Calculated properties

1. B2 thorium monotelluride (111), top layer Th, then Te: r2SCAN+rVV10 WF 2.82 eV
2. niobium dioxide (C2/m), 300 K: DFT (r2SCAN) κ_L 11 W m-1 K-1, lattice thermal conductivity κ_l in the absence of isotopic disorder 11 W m-1 K-1, lattice contribution to the thermal conductivity with 100 nm grains 6.5 W m-1 K-1, lattice contribution to the thermal diffusivity 4.7 mm²/s, isochoric heat capacity Cv 2.34 MJ/(m³ K), anharmonic phonon linewidth as a percentage of phonon frequency (weighted by heat capacity) 1.2 [measured: NbO2 (I41/a): thermal conductivity 2.9 W/(m K) (film, 52 nm, along c, 295 K, time-domain thermoreflectance)]
3. BaSi(PO4)2 (C2/m), substitutional arsenic impurity at the silicon site (As_Si): r2SCAN with HSE06 band edges ε(+/0) − E_v 3.57 eV, E_c − ε(+/0) 3.83 eV, ε(0/-) − E_v 3.73 eV, E_c − ε(0/-) 3.66 eV, ε(-/2-) − E_v 6.07 eV, E_c − ε(-/2-) 1.32 eV
4. rock-salt InAs (Fm-3m), at 1 GPa: DFT (r2SCAN) density of states within about 0.2 eV of the Fermi energy 0.534 states/eV per atom, average Fermi velocity 8.041 10⁵ m/s
5. Ge5Te6 (C2/m): r2SCAN+rVV10 atomic volume 26.9 Å³/atom
6. RbLiS (P4/nmm), mobile holes (h⁺): HSE06 + SOC Seebeck coefficient α for a doping density of 1e+18/cm³ at 300 K 591 uV/K, Seebeck coefficient α for a doping density of 1e+19/cm³ at 300 K 396 uV/K, Seebeck coefficient α for a doping density of 1e+20/cm³ at 300 K 222 uV/K, Seebeck coefficient α for a doping density of 1e+21/cm³ at 300 K 105 uV/K
7. amorphous Y0.8Si0.2O1.37N0.15 on GaN: r2SCAN with hybrid band edges (remark: a learned potential made the glass) valence-band edge of the semiconductor above that of the insulator 0.145 eV
8. calcium digermanide (P-3m1): DFT (r2SCAN) atomic volume 23.7 Å³/atom
9. HfPdPtIn (F-43m): DFT (r2SCAN) R at λ = 450 nm 37 %, R at λ = 550 nm 31 %, R at λ = 633 nm 47 %, R at λ = 650 nm 53 %
10. barium metaniobate (Pbam), substitutional rhenium impurity at the niobium site (Re_Nb), on 1 of 8 sublattice sites: DD-RSH-CAM (remark: doubtful: differences from other cells or methods may come from unequal k-meshes, smearings or other settings) largest on-site spin moment 1.068 μ_B
11. Pd3Se (Cmcm): DFT (r2SCAN) bulk modulus K 112 GPa
12. CdSn4Se5 (I4/m): DFT (r2SCAN) (remark: doubtful: the gap is so narrow that the bands may be crossed or inverted) calculated E_g 0.11 eV